Values from experiment

KCu2Se2 (Fmmm, Z = 4, diffraction) by measurement -> unit cell volume 438.3 Å³
MgPH16NO10 (Pmn21, Z = 2, diffraction) by measurement -> unit cell volume 479.2 Å³
Gd2MgGe2 (P4/mbm, Z = 2, diffraction) by measurement -> unit cell volume 227.7 Å³
LuCrO3 (orthorhombic perovskite (GdFeO3 type), Pnma, Z = 4, 295 K, Pnma setting, neutron powder diffraction) by measurement -> unit cell volume 213.1 Å³
K2UO4 (α, I4/mmm, 14 atoms per cell) by measurement -> unit cell volume 246.7 Å³
Yb7InNi4Ge12 (P4/m, Z = 1, 293 K, diffraction) by measurement -> unit cell volume 442.2 Å³
YbB12 (Fm-3m, Z = 4, 88 K, diffraction) by measurement -> unit cell volume 415.1 Å³
KPuCO5 (P63/mmc, 16 atoms per cell, diffraction) by measurement -> unit cell volume 220.6 Å³
Ce3PtIn11 (P4/mmm, 15 atoms per cell) by measurement -> unit cell volume 370.1 Å³
Li3N (hexagonal, P6/mmm, 4 atoms per cell) by measurement -> unit cell volume 44.99 Å³
Sr3Ir2O7 (tetragonal Ruddlesden-Popper n=2, I4/mmm, Z = 2, single crystal, 300 K, single-crystal x-ray diffraction) by measurement -> unit cell volume 317.3 Å³
Er2AlSi2 (Immm, Z = 2, single crystal, single-crystal X-ray diffraction) by measurement -> unit cell volume 195.6 Å³
YbB4 (tetragonal, P4/mbm, 20 atoms per cell) by measurement -> unit cell volume 198.2 Å³
Co2MnAl (Fm-3m, Z = 4) by measurement -> unit cell volume 190.6 Å³
NdC6N9 (Cmcm, 64 atoms per cell, diffraction) by measurement -> unit cell volume 915.7 Å³
Cu3Sn (Cmcm, 80 atoms per cell, 293 K, diffraction) by measurement -> unit cell volume 1142 Å³